Computed values

| Formula | Space group | Functional | Energy of Ce³⁺'s lowest 4f-5d absorption [eV] | Energy of Ce³⁺'s 5d-4f emission [eV] |
|---|---|---|---|---|
| Ba2Ca(BO3)2 | #12 | PBEsol ΔSCF, scaled to measurement | 3.13 | 2.69 |